Formula & Symmetry & System & Theory & Remark & Result & experimental value \\
\hline
HfTi$_2$Au$_6$ & C2/m, no. 12 & - & DFT (r2SCAN) & - & worst-axis resistivity scaling figure of merit ρ$_0$ × λ 29.2 ×10⁻¹⁶ Ω m² & - \\
La$_2$RuCu$_3$Sn$_4$ & P$\bar{4}$m2, no. 115 & - & DFT (r2SCAN) & - & orbital-resolved DOS at E$_F$ for La 5d (eV⁻¹ per La atom) 0.57; orbital-resolved DOS at E$_F$ for La 4f (eV⁻¹ per La atom) 0.081; orbital-resolved DOS at E$_F$ for Ru 4d (eV⁻¹ per Ru atom) 0.81; orbital-resolved DOS at E$_F$ for Cu 3d (eV⁻¹ per Cu atom) 0.085; orbital-resolved DOS at E$_F$ for Sn 5s (eV⁻¹ per Sn atom) 0.045; orbital-resolved DOS at E$_F$ for Sn 5p (eV⁻¹ per Sn atom) 0.26 & - \\
BaPdInGe$_2$ & I4mm, no. 107 & - & DFT (r2SCAN) & - & electric field gradient (EFG) V$_{zz}$ at germanium nuclei 10.4 ×10²¹ V/m²; η of the EFG at Ge 0.74; Ge quadrupolar coupling magnitude 49.4 MHz; highest nuclear quadrupole resonance frequency of germanium 7.87 MHz & - \\
FrK$_3$F$_4$ & Cmmm, no. 65 & - & HISS+SOC & - & Debye characteristic temperature from elastic data 228.7 K & - \\
wolframite-type nickel(II) molybdate & - & under uniaxial strain of +2.4% in the [100] direction, other dimensions fixed & DFT (PBEsol) & not the ground state; without LO-TO splitting & top zone-centre optical mode 771 cm-1 & unstrained NiMoO4 (P2/c): highest zone-centre phonon 852 cm⁻¹ (polycrystal, 295 K, Raman spectroscopy) \\
Mg$_2$Co$_5$B$_4$ & Pbam, no. 55 & - & DFT (r2SCAN) & - & shear modulus of elasticity 124 GPa; Young modulus 310 GPa & - \\
Cd3Te2Se & Cc & - & r2SCAN+rVV10 & - & C44 12.1 GPa; C55 11.9 GPa; C66 16.2 GPa; C15 5.8 GPa; C25 -5.7 GPa; C35 -0.1 GPa & - \\
TaC(100)/Al$_4$SiC$_4$(10$\bar{1}$0) Schottky contact & - & - & r2SCAN+rVV10 with HSE06 band edges & this method failed a lab check: a barrier's change between two metals on one substrate & Schottky barrier height for electrons 0.70 eV; Schottky barrier height for holes 1.24 eV & - \\
Y$_2$VFeO$_2$Se$_4$ & C2/m, no. 12 & - & AM05+U & - & magnetic moment 0.51 μ_B/atom & - \\
Au$_3$AgSn$_3$ & Cm, no. 8 & under biaxial strain of -1% in the (100) plane & DFT (r2SCAN) & - & maximum distance from Sn to its first-shell neighbors 3.174 angstrom; lattice strain Δd/d$_0$ of the (100) planes 1.366 % & - \\
AsP$_3$ & Cm, no. 8 & p-type conduction & r2SCAN + SOC & The undoped crystal's own electrons and holes change the coefficient by 10 μV/K or more up to 10¹⁹ per cm³ at 300 K, up to 10²⁰ at 600 K and up to 10²⁰ at 900 K, and the second set's often at heavier doping and lower temperature too. Those values, of which some even have their sign reversed, hang on the gap, and on giving electrons and holes the same relaxation time. r2SCAN usually makes a gap too narrow. HSE06 gives these bands a gap of 0.55 eV & S (600 K, doping 1e+18 cm⁻³) -108 uV/K; S (600 K, doping 1e+19 cm⁻³) -37 uV/K; S (600 K, doping 1e+20 cm⁻³) 170 uV/K; S (600 K, doping 1e+21 cm⁻³) 50 uV/K & - \\
CaY$_2$SnO$_6$ & R3, no. 146 & - & DFT (r2SCAN) & signs depend on the cell's orientation & Pockels coefficient r$_{13}$ -0.92 pm/V; Pockels coefficient r$_{33}$ 0.89 pm/V; Pockels coefficient r$_{11}$ -0.55 pm/V; Pockels coefficient r$_{22}$ -0.29 pm/V; Pockels coefficient r$_{41}$ -0.26 pm/V; Pockels coefficient r$_{51}$ 0.05 pm/V & - \\
LaPd5 & P6/mmm & - & isotropic Eliashberg theory in r2SCAN & - & T$_c$ from the isotropic Eliashberg equations using r2SCAN with any SOC correction applied 2.3 K & - \\
Sr2Pt4GaAs3 & P-4m2 & - & DFT (r2SCAN) & - & unscreened Drude plasma frequency ħω_p 4.24 eV; smallest principal value of unscreened ħω_p 2.79 eV; position of the lowest plasmon resonance 14.29 eV; LSPR quality factor −ε′/ε″ (λ = 633 nm) 0.24; α$_s$ (opaque sample) 43 %; luminous transmittance of a 10 nm thick film 38 % & - \\
Ti5FeCo4 & P4/mmm & - & r2SCAN + SOC & - & spin-only magnetisation 0.32 T & - \\
InSb$_2$S$_4$F & C2/m, no. 12 & - & r2SCAN + SOC & - & valence-band spin-splitting energy 0.00 meV; linear-in-k valence-band spin-splitting parameter 0.00 eV Å; conduction-band spin splitting Δ$_c$ 0.00 meV; conduction-band spin-splitting constant α 0.00 eV Å & - \\
CaPd2Ag & P4/mmm & - & DFT (r2SCAN) & - & luminous transmittance of a 10 nm thick film 34 %; width of the hyperbolic frequency range 0.00 eV; absorptive part ε$_2$ of the interband dielectric function averaged from 800 to 2500 nm 8.8 & - \\
Sm(SeO$_3$)Cl & Pnma, no. 62 & substitutional F impurity at the O site, on the 4c site with fractional coordinates (0.25, 0.25, 0.81) & r2SCAN with HSE06 band edges & further charges may be stable & no. of unpaired e⁻ (charge +1) 0.00; no. of unpaired e⁻ (charge 0) 1; no. of unpaired e⁻ (charge -1) 0.00 & - \\
ordered Zr$_{0.25}$Ti$_{0.75}$Zn & P4/mmm, no. 123 & - & DFT (r2SCAN) & - & shear modulus of elasticity 54.1 GPa; Young modulus 140 GPa; ν 0.29; ρ 6.41 g/cm³; hydrostatic bulk modulus 114 GPa; universal elastic anisotropy index 3.5 & - \\
ordered Ga$_{0.5}$Al$_{0.5}$P$_{0.75}$Sb$_{0.25}$ & Cm, no. 8 & - & DFT (r2SCAN) & - & hole eff. mass (directional harmonic avg.) 0.242 m_0; G$_H$ 47.65 GPa; modulus of elasticity (Hill average) 118.8 GPa; Poisson's ratio (Hill) 0.246; empirical-model Hv 7.195 GPa & - \\
Zr$_6$Ti$_4$MgAg & I4/mmm, no. 139 & - & optB86b-vdW & - & average DOS within approximately ±0.4 eV of the Fermi level 1.193 states/eV per atom & - \\
NH$_4$Ga$_3$F$_9$ & P6$_3$mc, no. 186 & - & r2SCAN, for the best-conducting or the mean polarisation & - & photon energy at which the interband ε$_2$ reaches 1 for the best-conducting or the mean polarization 8.71 eV; lowest plasmon energy (best-conducting or mean polarization) 2.17 eV & - \\
WC-type zirconium monotelluride & - & - & DFT (r2SCAN) & - & plasma frequency ω$_p$ 1.02 eV; v$_F$,rms 2.76 ×10⁵ m/s; resistivity–mean free path product (ρλ) 156 ×10⁻¹⁶ Ω m²; min. plasma freq. 0.93 eV; highest plasma frequency ω$_p$ in any direction 1.18 eV; ρλ along the most favorable axis 129 ×10⁻¹⁶ Ω m² & - \\
LaMgAgIn & F$\bar{4}$3m, no. 216 & - & DFT (r2SCAN) & - & ε$_2$^inter(0.5 eV) 6.1; ε$_2$^inter(0.75 eV) 13; ε$_2$^inter(1 eV) 23; ε$_2$^inter(1.25 eV) 26; ε$_2$^inter(1.5 eV) 30; ε$_2$^inter(2 eV) 21 & - \\